First-principles data

With PBE+D3(BJ), we obtain for the (110) surface of antifluorite Mg₂Sn [Fm-3m] (thickness t = 9.5 Å) (remark: doubtful: it includes the strain energy of another functional's geometry) a surface energy of 0.8 J/m2.

With GGA-PBE, we obtain for the (010) surface of C₃NbTaTi [Imm2] (thickness t = 6.7 Å) a mean distance to the nearest neighbour of 2.148 Å, a distance between the film's outermost nuclei of 4.530 Å and a shortest distance between two atoms of 2.076 Å.

Calculations on Bi₂Sr₂Zn [Ibam] (-1.2% uniaxial deformation along [001]) with SevenNet-l3i5 (machine-learned potential) yield a volume of 35 Å³/atom.

With r²SCAN, we obtain for Cl₃Cs₂I₃Th [P3m1] a net moment of 0.0 μB/atom.

With r²SCAN, we obtain for BrIZn [P222₁] an electronic permittivity by r2SCAN of 3.83.

With GGA-PBEsol, we obtain for PtTe [P-6m2] a lowest optical phonon at the zone centre (negative if imaginary) of 56.79 cm⁻¹.

Calculations on Cd substituting for In (site 2 of 2) in InAlN2 [P3m1] (1 in 8) with r²SCAN yield a lattice constant a of 3.301 Å, a lattice constant c of 10.95 Å, a mean distance from the doped site to its 4 nearest neighbours of 2.194 Å and a change in volume per atom of -0.204 %.

Calculations on bcc K (-1% uniaxial deformation along [110]) with MACE-MPA-0 (machine-learned potential) yield a volume of 75 Å³/atom. When unstrained K (Im-3m) is measured, the volume is 75.62 Å³/atom (diffraction).